When NbMg4O5 [I4/m] is calculated with r2SCAN, the volume is 9.9 Å³/atom.
We ran MACE-MPA-0 (machine-learned potential) on Fe2P2O7 [P21/c] and found that its volume is 11.8 Å³/atom. In experiments on it, the volume is 11.11 Å³/atom (298 K, diffraction).